Calculated properties

PBEsol+DMFT run on AlPd3 [Pm-3m, cubic] finished: electronic specific-heat coefficient γ = 5.860 mJ/(mol K²)
PBEsol+DMFT run on V2SSeTe2 [R3m, rhombohedral] finished: electronic specific-heat coefficient γ = 47.820 mJ/(mol K²)
PBEsol+DMFT run on CuAsS [Pmn21, orthorhombic] finished: electronic specific-heat coefficient γ = 2.076 mJ/(mol K²)
PBEsol+DMFT run on TiMoAs2 [Pmc21] finished: electronic specific-heat coefficient γ = 4.236 mJ/(mol K²)
PBEsol+DMFT run on Ta3Ni2 [I4/mmm, tetragonal] finished: electronic specific-heat coefficient γ = 9.105 mJ/(mol K²)
PBEsol+DMFT run on LaScPd2Ga2, (10-10) film, about 12 Å thick finished: electronic specific-heat coefficient γ = 11.028 mJ/(mol K²)
PBEsol+DMFT run on kagome iron germanide (FeGe), -1.5% biaxial strain in the (10-10) plane finished: electronic specific-heat coefficient γ = 40.64 mJ/(mol K²) [observed: FeGe (P213): Sommerfeld coefficient 10.6 mJ/(mol K²) (at low temperatures, from the heat capacity, on single crystals)]
PBEsol+DMFT run on Ti5C3P2 [R-3m] finished: electronic specific-heat coefficient γ = 13.80 mJ/(mol K²)
PBEsol+DMFT run on VNi7 [I4/mmm, tetragonal] finished: electronic specific-heat coefficient γ = 27.776 mJ/(mol K²)
PBEsol+DMFT run on IrNi3Cu4 [Cmm2, orthorhombic] finished: electronic specific-heat coefficient γ = 32.736 mJ/(mol K²)
PBEsol+DMFT run on TiBi [P63/mmc, hexagonal], started as NiAs type finished: electronic specific-heat coefficient γ = 8.186 mJ/(mol K²)
PBEsol+DMFT run on gadolinium cuprate (Gd2CuO4) [I4/mmm, tetragonal], -1.6% uniaxial strain along [100] finished: electronic specific-heat coefficient γ = 3.465 mJ/(mol K²)
PBEsol+DMFT run on cobalt monoboride (CoB) [Cmcm, orthorhombic], +3.38% shear strain between [010] and [100] finished: electronic specific-heat coefficient γ = 1.960 mJ/(mol K²) [observed: unstrained CoB (Pnma): Sommerfeld coefficient 0.66 mJ/(mol K²)]
PBEsol+DMFT run on Ni2AuIn [P4/mmm, tetragonal] finished: electronic specific-heat coefficient γ = 3.492 mJ/(mol K²)
PBEsol+DMFT run on CaFePN [P4/nmm, tetragonal] finished: electronic specific-heat coefficient γ = 1.532 mJ/(mol K²)
PBEsol+DMFT run on LaRuGe [P4/nmm, tetragonal] finished: electronic specific-heat coefficient γ = 5.694 mJ/(mol K²)
PBEsol+DMFT run on Co7Ag [P-6m2, hexagonal], +2.4% uniaxial strain along [11-20] finished: electronic specific-heat coefficient γ = 176.48 mJ/(mol K²)
PBEsol+DMFT run on titanium aluminide (TiAl) [I41/amd, tetragonal], (0 0 1) surface, 6.6 Å film finished: electronic specific-heat coefficient γ = 5.876 mJ/(mol K²)
PBEsol+DMFT run on Ti2V3Si4 [P21/c, monoclinic] finished: electronic specific-heat coefficient γ = 12.222 mJ/(mol K²)
PBEsol+DMFT run on TiFeCoGa(1 1 0) slab [F-43m, cubic], 6.1 Å film finished: electronic specific-heat coefficient γ = 21.332 mJ/(mol K²)
PBEsol+DMFT run on NiPd3 [P4/nmm] finished: electronic specific-heat coefficient γ = 40.36 mJ/(mol K²)
PBEsol+DMFT run on ZnV2Se4 [C2/m], +1.5% biaxial strain in the (001) plane, other dimensions held finished: electronic specific-heat coefficient γ = 29.582 mJ/(mol K²)
PBEsol+DMFT run on Mg4NiPtS8 [C2/m, monoclinic], +1.6% uniaxial strain along [100], other dimensions held finished: electronic specific-heat coefficient γ = 9.51 mJ/(mol K²)
PBEsol+DMFT run on FeSe4 [C2/m], on the lattice of RuSe4 finished: electronic specific-heat coefficient γ = 6.885 mJ/(mol K²)
PBEsol+DMFT run on ZrNi2In5 [I4/mmm, tetragonal] finished: electronic specific-heat coefficient γ = 8.192 mJ/(mol K²)
PBEsol+DMFT run on ScTiAg4 [P4/mmm, tetragonal] finished: electronic specific-heat coefficient γ = 19.602 mJ/(mol K²)
PBEsol+DMFT run on Cr3GaC2 [P63/mmc, hexagonal], +0.5% uniaxial strain along [11-20] finished: electronic specific-heat coefficient γ = 22.452 mJ/(mol K²)
PBEsol+DMFT run on Ru3CuAl4 [Pmmm, orthorhombic] finished: electronic specific-heat coefficient γ = 4.544 mJ/(mol K²)
PBEsol+DMFT run on YCoC [P42/mmc] finished: electronic specific-heat coefficient γ = 21.627 mJ/(mol K²) [observed: Sommerfeld coefficient 14.01 mJ/(mol K²)]
PBEsol+DMFT run on beta-cobalt aluminide (CoAl), +4.5% shear strain between [001] and [110] finished: electronic specific-heat coefficient γ = 2.146 mJ/(mol K²)
PBEsol+DMFT run on Ni2AgS4 [Fd-3m, cubic] finished: electronic specific-heat coefficient γ = 13.223 mJ/(mol K²)
PBEsol+DMFT run on HfMn2AsP [P4/mmm, tetragonal], 1 + 1 superlattice finished: electronic specific-heat coefficient γ = 12.355 mJ/(mol K²)